Simulation summary

| compound | symmetry | system | method | remark | result | observed |
|---|---|---|---|---|---|---|
| alpha-Si3N4 | - | (11-20) in-plane biaxial strain of +3% | r2SCAN+D3(BJ) | - | calculated band gap E_g 5.17 eV | unstrained Si3N4 (P31c): optical gap 5.6 eV (powder, diffuse reflectance edge) |
| Mg4VSbAs6 | Cm | - | revM11 | doubtful | calculated band gap E_g 5.23 eV | - |
| Cd3BeSe4 | P-43m | - | r2SCAN+rVV10 | - | crystal density 5.47 g cm⁻³; decomposition energy ΔE_d (compound minus competing phases) 37 meV per atom; cohesive energy (E_coh) 3.07 eV atom⁻¹ | - |
| melt-quenched amorphous Zn0.38Ga0.35In0.27O1.31 | - | - | r2SCAN+rVV10 | a learned potential made the glass | c_v (harmonic, 100 K) 0.202 J g⁻¹ K⁻¹; c_v (harmonic, 150 K) 0.291 J g⁻¹ K⁻¹; c_v (harmonic, 200 K) 0.358 J g⁻¹ K⁻¹; c_v (harmonic, 250 K) 0.408 J g⁻¹ K⁻¹; c_v (harmonic, 300 K) 0.444 J g⁻¹ K⁻¹; c_v (harmonic, 400 K) 0.489 J g⁻¹ K⁻¹ | - |
| PdTi2C | R3m, No. 160 | - | DFT-r2SCAN | - | per-atom electron population of the occupied Ti(3d) states 2.8; band center ε_3d − E_F of occupied Ti states -2.59 eV; per-atom electron population of the occupied Pd(4d) states 9.3; band center ε_4d − E_F of occupied Pd states -3.43 eV; per-atom electron population of the occupied C(2p) states 3.3; band center ε_2p − E_F of occupied C states -3.69 eV | - |
| NbRuPt2 | P4/mmm | - | DFT-r2SCAN | - | optical reflectivity R at 450 nm 62 %; optical reflectivity R at 550 nm 64 %; optical reflectivity R at 633 nm 64 %; optical reflectivity R at 650 nm 64 % | - |
| NiCr2B2 | Immm, No. 71 | - | DFT-r2SCAN | - | rate of change of the band gap with pressure 8.9 meV/GPa; calculated volumetric deformation potential of the energy gap -1.90 eV; calculated derivative of the smallest direct gap with respect to ln V 1.93 eV; volume dependence of the magnetic moment, ∂ln m/∂ln V 2.26; modulus of hydrostatic compression 212 GPa | - |
| Ga3Ni4Ba2Si | P-4m2, No. 115 | - | DFT-r2SCAN | - | DOS(E_F) 0.62 per eV per atom | - |
| V4O5F7 | P1 | - | r2SCAN+U | - | energy above the convex hull 13 meV per atom; crystal density 3.48 g cm⁻³ | - |
| Cd (0001)/MgSiN2 (010) interface | - | - | r2SCAN+rVV10 | - | shortest distance across the interface 2.27 Å; interface dipole barrier 0.360 eV | - |
| Cu2ZnSiSe3S | Pmn2_1, No. 31 | random solid solution | DFT-r2SCAN | - | ΔH_mix 6.1 meV per atom; interaction parameter of mixing Ω_mix 0.065 eV per shared site; crystal density 5.01 g cm⁻³; volume expansion relative to Vegard's rule -0.1 % | - |
| LuOI | P4/nmm | electrons | r2SCAN with spin–orbit coupling | - | maximum PF/τ at 300 K 13 ×10¹⁰ W/(m K² s); maximum PF/τ at 600 K 29 ×10¹⁰ W/(m K² s); maximum PF/τ at 900 K 47 ×10¹⁰ W/(m K² s) | - |
| K3Pr2AcS6 | C2/m | - | r2SCAN+rVV10 | 4f levels left out | energy above the convex hull 4 meV per atom; crystal density 3.93 g cm⁻³; E_form (SOC) -2.142 eV atom⁻¹ | - |
| Pb2SrRb3F9 | P-3m1, No. 164 | - | r2SCAN shifted to the HSE06 gap | - | refractive index extrapolated to infinite wavelength 1.55; high-frequency dielectric constant ε_∞ 2.42; refractive index n (λ = 589 nm) 1.58; long-wavelength birefringence 0.003; optical birefringence at 589 nm 0.005; Abbe coefficient 35 | - |
| SnMo4V | Cmmm, No. 65 | under an applied pressure of 6 GPa | DFT-PBEsol | - | atomic volume 15.2 Å3/atom | - |
| Ca3SbIBr2 | P4/mmm, No. 123 | - | DFT-r2SCAN | - | lowest q = 0 optical phonon frequency ν_opt (minus sign if imaginary) 22.67 1/cm; average high-frequency dielectric constant 4.804; zero-frequency electronic refractive index (directional average) 2.192 | - |
| Zn2Pb2SeSTe2 | Pm, No. 6 | - | PET-MAD-S 1.6 (machine-learned potential) | - | lowest q = 0 optical phonon frequency ν_opt (minus sign if imaginary) 34.97 1/cm | - |
| Bi2O3(SeO4) | P1 | - | DFT-r2SCAN | - | elastic constant C24 -0.2 GPa; elastic constant C25 -0.1 GPa; elastic constant C26 12.6 GPa; elastic constant C34 -0.1 GPa; elastic constant C35 -0.1 GPa; elastic constant C36 1.7 GPa | - |
| WNa5SbSe8 | I-4m2, No. 119 | - | DFT-HSE06 | - | calculated minimum direct energy gap 2.18 eV | - |
| Pt2Mg9Sr | I4_1/amd, No. 141 | - | DFT-r2SCAN | - | principal EFG component V_zz at the Sr site -1.10 ×10²¹ V/m²; EFG asymmetry (Sr) 0.00; magnitude of C_Q(Sr) 8.09 MHz; max. NQR freq. (Sr) 1.35 MHz | - |
| Cu3Ni2 | C2/m, No. 12 | - | DFT-HSE06 | - | formation energy from the elements 0.11 eV atom⁻¹ | - |
| V5Ta2 | I4/mmm, No. 139 | - | DFT-HSE06 | - | lowest q = 0 optical phonon frequency ν_opt (minus sign if imaginary) 27.12 1/cm | - |
| Cu2Yb3O4Br2 | I4/mmm, No. 139 | - | r2SCAN+rVV10 | - | atomic volume 15.6 Å3/atom | - |
| Ir5La2B4 | Fmmm, No. 69 | - | DFT-r2SCAN | - | G-modulus 120 GPa; Young's modulus (Y) 304 GPa; Poisson's ratio (μ) 0.27; crystal density 13.4 g cm⁻³; modulus of hydrostatic compression 217 GPa; universal anisotropic index 0.14 | - |